DFT results

Q: What does r2SCAN give for Tl$_2$CoCr$_2$Se$_6$ (C2/m)?
A: The V/N is 23.7 Å3/atom.

Q: What does r2SCAN give for Zr$_3$Ta$_4$ (I4/mmm)?
A: The plasma energy ħω_p is 5.08 eV, the v$_F$,rms is 4.23 ×10⁵ m/s, the ρ·λ is 8.43 ×10⁻¹⁶ Ω m², the minimum plasma energy ħω_p is 3.47 eV, the maximum plasma frequency is 5.72 eV and the resistivity × MFP along the best axis is 6.60 ×10⁻¹⁶ Ω m².

Q: What does r2SCAN+rVV10 give for BiTeS4 (P1)?
A: The ΔH$_f$ is -0.13 eV atom⁻¹.

Task: estimate the r2SCAN result for the (0001) surface of ZnSnP2 (P-3m1).
Answer: surface energy γ 0.06 J m-2

Task: estimate the r2SCAN+rVV10 result for C$_7$H$_6$N$_2$O$_3$ (P2$_1$/c).
Answer: hull distance 489 meV/atom, energy of cohesion 4.87 eV atom⁻¹ and crystallographic density D$_x$ 1.59 g cm⁻³

Q: What does r2SCAN+rVV10 give for KInPu$_2$Cl$_8$ (P2/m)?
A: The magnitude of the Pu spin magnetic moment with spin-orbit coupling is 4.62 μ_B and the net spin magnetisation including spin-orbit coupling is 9.70 μB per formula unit.

Q: What does PET-OMat-S (machine-learned potential) give for AuHgGa$_2$ (Cmcm)?
A: The lowest optical phonon frequency at Γ (imaginary shown as negative) is 21.56 cm⁻¹.

Q: What does r2SCAN+rVV10 give for CdF$_2$(110) deposited on La$_2$Hf$_2$O$_7$(110)?
A: The work of separation is 1.27 J m-2, the shortest interfacial contact distance is 2.18 angstrom and the dipole-induced potential shift at the interface is 0.687 eV.

Q: What does r2SCAN give for BaZr(BO$_3$)$_2$ (barium zirconium borate) (R$\bar{3}$c)?
A: The r.m.s. amplitude of thermal vibration of O along the c-axis at T = 298 K is 0.127 angstrom and the root-mean-square displacement of oxygen perpendicular to the c axis at 298 K is 0.105 angstrom.

Task: estimate the r2SCAN result for Sn$_{18}$Ge$_5$ (I$\bar{4}$3m).
Answer: magnetic moment per atom 0.00 μ_B/atom

Q: What does r2SCAN give for a (010) slab of Sr$_2$LaTa$_3$O$_{11}$ (Immm) (outermost layer half a plane of O, subsurface half a plane of O and Sr$_2$LaTa$_3$O$_3$)?
A: The surface energy γ is 1.44 J m-2.

Task: estimate the r2SCAN result for Mg$_7$Si$_8$O$_{22}$(O$_2$) (C2/m) (T = 600 K).
Answer: median group velocity of heat-carrying phonons along the direction of lowest thermal conductivity 1.7 km s⁻¹ and median phonon scattering time for heat-carrying modes in the direction of poorest heat conduction 1.1 ps

Task: estimate the r2SCAN result for Sc2SiO5 (I41/amd) (at 300 K).
Answer: lattice thermal conductivity along the a axis within a single 100 nm grain 8.9 W/m-K, b-axis lattice thermal conductivity of a single 100 nm grain 8.9 W/m-K and lattice thermal conductivity along the c axis within a single 100 nm grain 3.7 W/m-K

Q: What does r2SCAN give for Ag$_3$CrO$_4$F (P$\bar{4}$3m)?
A: The energy separation between the two highest valence bands is 0.30 eV.

Q: What does r2SCAN+rVV10 give for RbGaCl4 (Pnma)?
A: The V/N is 29.5 Å3/atom.
Measurements on it find a volume of 30.68 Å³/atom (293 K, diffraction).

Q: What does r2SCAN+rVV10 give for Cd$_5$ZnBr$_{12}$ (C2/m)?
A: The in-plane electron effective mass is 0.28 m_0, the electron effective mass m$_n$* (density of states) is 0.28 m_0, the effective density of states in the conduction band at 300 K is 3.8e+18 cm⁻³, the gap to the next-higher conduction band is 0.97 eV, the hole effective mass is 3.2 m_0 and the hole eff. mass (in-plane) is 2.7 m_0.